CsK2Ag2H5 [C2/m] / PBEsol (remark: without LO-TO splitting) / highest Γ-point phonon frequency: 865 cm-1
chalcopyrite lithium indium telluride / PBEsol (remark: without LO-TO splitting) / highest Γ-point phonon frequency: 328 cm-1
half-Heusler FeTiTe / r2SCAN (remark: without LO-TO splitting) / highest Γ-point phonon frequency: 268 cm-1
CsRbH2Cl4 [I422] / PBEsol+D3(BJ) (remark: without LO-TO splitting) / highest Γ-point phonon frequency: 1270 cm-1
chalcopyrite silver gallium sulfide / AM05 (remark: without LO-TO splitting) / highest Γ-point phonon frequency: 346 cm-1; vs measured: highest zone-centre phonon 368.3 cm⁻¹ (E(TO) mode)
Ti4TaCo3 [P4/mmm] / PET-OMat-S (machine-learned potential) (remark: without LO-TO splitting) / highest Γ-point phonon frequency: 301 cm-1
rhombohedral germanium telluride, +1.5% shear deformation between [0001] and [1-100] / HISS+SOC (remark: doubtful: the differences between the cells may be largely numerical noise or rounding; without LO-TO splitting) / highest Γ-point phonon frequency: 172 cm-1; vs measured: unstrained GeTe (rhombohedral, R3m): highest zone-centre phonon 122 cm⁻¹ (A1 mode, Raman)
lead telluride (PbTe) [P6_3/mmc] / r2SCAN+rVV10 (remark: has imaginary modes; without LO-TO splitting) / highest Γ-point phonon frequency: 119 cm-1; vs measured: PbTe (rocksalt, Fm-3m): highest zone-centre phonon 31.46 cm⁻¹ (296 K, inelastic neutron scattering)
H2HgF4 [C2/m], under 1.5 GPa / rVV10 (remark: doubtful: two programs disagree under rVV10; without LO-TO splitting) / highest Γ-point phonon frequency: 2454 cm-1
ordered In0.25Al0.75P0.25Sb0.75 [R3m] / PET-OMat-S (machine-learned potential) (remark: without LO-TO splitting) / highest Γ-point phonon frequency: 346 cm-1
MgNa2SnTe4 [I-4] / r2SCAN (remark: doubtful: it relaxed to a cell whose proportions differ from the given one's by over 8%; without LO-TO splitting) / highest Γ-point phonon frequency: 260 cm-1
ordered Mo1.5W1.5Sn [R-3] / PBEsol (remark: without LO-TO splitting) / highest Γ-point phonon frequency: 250 cm-1
AlInN2 [Pmn21] / PET-OMAD-S (machine-learned potential) (remark: without LO-TO splitting) / highest Γ-point phonon frequency: 725 cm-1
ordered Ta0.5Nb0.5W0.5Mo0.5 [I4/mmm], -1.5% equibiaxial strain in (001) / r2SCAN (remark: without LO-TO splitting) / highest Γ-point phonon frequency: 256 cm-1
IrGe [F-43m] / MACE-MPA-0 (machine-learned potential) (remark: without LO-TO splitting) / highest Γ-point phonon frequency: 241 cm-1
manganese aluminum (MnAl) [Pm-3m], +0.8% equibiaxial strain in (110) / HSE06 (remark: without LO-TO splitting) / highest Γ-point phonon frequency: 284 cm-1
ordered CsBr0.8Cl0.2 [Immm] / r2SCAN+rVV10 (remark: without LO-TO splitting) / highest Γ-point phonon frequency: 123 cm-1
B2 ruthenium aluminide, -0.75% equibiaxial strain in (110) / PBEsol (remark: without LO-TO splitting) / highest Γ-point phonon frequency: 337 cm-1
CuIn4AlSe8 [P-42m] / LDA (remark: without LO-TO splitting) / highest Γ-point phonon frequency: 364 cm-1
Ba2MgCrO6 [Fm-3m] / HSE06 (remark: without LO-TO splitting) / highest Γ-point phonon frequency: 752 cm-1
B3 magnesium oxide / r2SCAN (remark: without LO-TO splitting) / highest Γ-point phonon frequency: 509 cm-1; vs measured: MgO (rocksalt, Fm-3m): highest zone-centre phonon 396 cm⁻¹ (single crystal, 300 K, infrared spectroscopic ellipsometry)
Co3AsO8 [C2/m] / r2SCAN+U (remark: without LO-TO splitting) / highest Γ-point phonon frequency: 687 cm-1
AlSb3Nb4O16 [P1] / PBEsol (remark: doubtful: the cell isn't fully relaxed; without LO-TO splitting) / highest Γ-point phonon frequency: 922 cm-1
Pt3Fe3Cu2 [Cmmm] / PET-OMat-S (machine-learned potential) (remark: without LO-TO splitting) / highest Γ-point phonon frequency: 232 cm-1
ZrAlZn [I4mm] / HSE06 (remark: without LO-TO splitting) / highest Γ-point phonon frequency: 267 cm-1
Mg14ZnCoO16 [P4/mmm] / r2SCAN+U (remark: without LO-TO splitting) / highest Γ-point phonon frequency: 630 cm-1
TaPd5 [Cmmm] / PBEsol (remark: without LO-TO splitting) / highest Γ-point phonon frequency: 220 cm-1
chalcopyrite cadmium germanium arsenide, uniaxial [110] strain of +3% / GAM (remark: without LO-TO splitting) / highest Γ-point phonon frequency: 235 cm-1; vs measured: unstrained CdGeAs2 (I-42d): highest zone-centre phonon 273.7 cm⁻¹ (room-temperature micro-Raman)
BaSrMnS3 [Pnma] / r2SCAN+rVV10 (remark: without LO-TO splitting) / highest Γ-point phonon frequency: 343 cm-1
ordered Si0.5Ge0.5 [P-6m2], (10-10) plane strained biaxially by +1.5%, remaining dimensions unchanged / GFN1-xTB (tight binding) (remark: without LO-TO splitting) / highest Γ-point phonon frequency: 339 cm-1; vs measured: Si0.5Ge0.5 (diamond-type random alloy, Fd-3m): highest zone-centre phonon 490 cm⁻¹ (film, 300 K, Raman scattering)
B7P4Sb3 [R3m] / MACE-MPA-0 (machine-learned potential) (remark: without LO-TO splitting) / highest Γ-point phonon frequency: 575 cm-1
HfSi3C4 [P-4m2] / PBEsol (remark: without LO-TO splitting) / highest Γ-point phonon frequency: 844 cm-1